Laboratory data

- LaB4 (P4/mbm, 20 atoms per cell): unit cell volume (experimental) 224.3 Å³, or 11.21 Å³ per atom
- Co3O4 (spinel, Fd-3m, 56 atoms per cell, 301 K): unit cell volume (experimental) 527.9 Å³, or 9.43 Å³ per atom
- Sr2Al6O11 (Pnnm, 76 atoms per cell, diffraction): unit cell volume (experimental) 899.5 Å³, or 11.84 Å³ per atom
- Zn4B6SeO12 (I-43m, Z = 2, 120 K, diffraction): unit cell volume (experimental) 453.2 Å³, or 9.85 Å³ per atom
- Ge (Fd-3m, 8 atoms per cell, 300 K): unit cell volume (experimental) 181 Å³, or 22.63 Å³ per atom
- Lu (P63/mmc, 2 atoms per cell): unit cell volume (experimental) 59.04 Å³, or 29.52 Å³ per atom
- SmTiClO3 (C2/m, Z = 4, diffraction): unit cell volume (experimental) 370.7 Å³, or 15.44 Å³ per atom
- PrCdNi4 (F-43m, Z = 4, X-ray diffraction): unit cell volume (experimental) 362.4 Å³, or 15.10 Å³ per atom